DFT results

orthorhombic CoPSc₂ (Amm2) was studied in r2SCAN, from the Fermi surface, where its mean plasma frequency equals 2.31 eV.

η2-AlCu was studied in r2SCAN, from the Fermi surface, where its mean plasma frequency equals 6.71 eV.

rock-salt InTe was studied in r2SCAN+rVV10, from the Fermi surface, where its mean plasma frequency equals 6.77 eV.

1T-PtTe₂ was studied in r2SCAN+rVV10, from the Fermi surface, where its mean plasma frequency equals 4.08 eV. In the lab, it shows a plasma energy of 3.43 eV (in the basal plane, 10 K, Drude-Lorentz fit to infrared conductivity).

monoclinic Ge₂SbTe₄ (C2/m) was studied in r2SCAN+rVV10, from the Fermi surface, where its mean plasma frequency equals 2.96 eV.

Within r2SCAN, from the Fermi surface, ScHf2TaC4 (R-3m) is found to have a mean plasma frequency of 3.50 eV.

Within r2SCAN+rVV10, from the Fermi surface, Sn5Te4I (I4/m) is found to have a mean plasma frequency of 3.39 eV.

Within r2SCAN, from the Fermi surface, monoclinic Bi₂K₅Sb₂ (C2/m) is found to have a mean plasma frequency of 1.17 eV.